PET-MAD-S 1.6 (machine-learned potential) predicts that magnesium germanium nitride [P3m1, #156] has a compression modulus of 137 GPa. PET-OMAD-S (machine-learned potential) predicts that GaAlSb₂ [R-3m, #166] has a compression modulus of 60 GPa. r2SCAN predicts that MnBe₂ [P6₃/mmc, #194] has a compression modulus of 101 GPa. r2SCAN gives Sc₂CrBe₃ [R-3m, #166] a compression modulus of 85 GPa. PET-OMAD-S (machine-learned potential) predicts that zinc-blende gallium phosphide has a compression modulus of 78 GPa. Experiment gives it a bulk modulus of 88.7 GPa (zincblende). r2SCAN+rVV10 predicts that RbKPtC₂ [P-3m1, #164] has a compression modulus of 44 GPa. r2SCAN predicts that KLi₄Eu₂Sb₄ [Immm, #71] has a compression modulus of 30 GPa. PBE predicts that B1 sodium iodide has a compression modulus of 15 GPa. Experiment gives it a bulk modulus of 16.1 GPa (295 K, average of room-temperature measurements in Landolt-Börnstein). PBE predicts that trigonal lithium niobate has a compression modulus of 104 GPa. As measured, it has a bulk modulus of 112 GPa. r2SCAN predicts that NiGa2 [Fm-3m] has a compression modulus of 123 GPa. PBEsol predicts that B2 HfOs has a compression modulus of 239 GPa. r2SCAN gives Zr₄NiGa [I422, #97] a compression modulus of 117 GPa.